Simulation summary

* Co1 Pt1 Se4 in #10, +3% [010] uniaxial strain: SG4 calculated band-gap energy 0.00 eV
* HfNi in P4/nmm: DFT-LDA calculated band-gap energy 0.00 eV
* omega-phase titanium, +2.4% [1-100] uniaxial strain: rSCAN calculated band-gap energy 0.00 eV; vs expt.: unstrained Ti (P63/mmc): band gap 0 eV (a metal, no gap)
* Ir2 Ni6 Pd1 Ru3 in #25, lattice fixed to that of Fe3Ir2PdNi6: HSEsol calculated band-gap energy 0.00 eV
* CsHoZnTe3 in Cmcm: revPBE (remark: 4f levels left out) calculated band-gap energy 1.51 eV; vs expt.: band gap 2.12 eV (approximate value)
* Al2 Co6 In1 Zr3 in #71: rVV10 calculated band-gap energy 0.00 eV
* C4H12Cl4FeP in #186: HSE calculated band-gap energy 3.89 eV
* Ni3CuAl2 in P3m1: HISS calculated band-gap energy 0.00 eV
* Co2 Ir1 Rh1 Ta4 in #38, lattice fixed to that of Zr4IrRhCo2: HISS calculated band-gap energy 0.00 eV
* Ag3Co(CN)6 (silver hexacyanocobaltate) in #162: GW (G0W0@r²SCAN) calculated band-gap energy 5.47 eV
* MoAl5 in R32: HISS calculated band-gap energy 0.00 eV
* Ba3(BH4)3(BO3) in Cmc21: HSE calculated band-gap energy 5.41 eV
* Cl1 Eu1 I1 in #62: HSE calculated band-gap energy 3.11 eV
* ordered ScHf1.5Zr0.5 in #15: r²SCAN calculated band-gap energy 0.00 eV
* Ir5Ni2Si2Ge2 in P3m1: revTPSS calculated band-gap energy 0.00 eV
* H9 Mn1 Na2 in #189: HSE calculated band-gap energy 5.25 eV
* H7 Li3 Tc1 in #1: r²SCAN calculated band-gap energy 0.99 eV
* ordered W0.75Mo0.25O3 in #25, under biaxial strain of -1% in the (010) plane: HSE06@PBE calculated band-gap energy 1.99 eV
* ordered Cs0.5K0.5C in #62: HSE calculated band-gap energy 4.75 eV
* Ca2 In2 S4 Se1 in #164: TASK calculated band-gap energy 1.38 eV
* Cr1 Li1 Mn1 O4 in #74: HSE calculated band-gap energy 2.71 eV
* Cd3 Mg1 Se2 Te2 in #35: HSE calculated band-gap energy 1.74 eV
* K1 La2 O6 Ru1 in #12: HSE (remark: not the ground state) calculated band-gap energy 2.56 eV
* Ni1 Rh2 Y3 in #164: r²SCAN calculated band-gap energy 0.00 eV